In the gas phase, nitrogen has an ionization potential of 1402 kJ/mol as a free atom. The ionization potential of the selenium atom is 941 kJ/mol.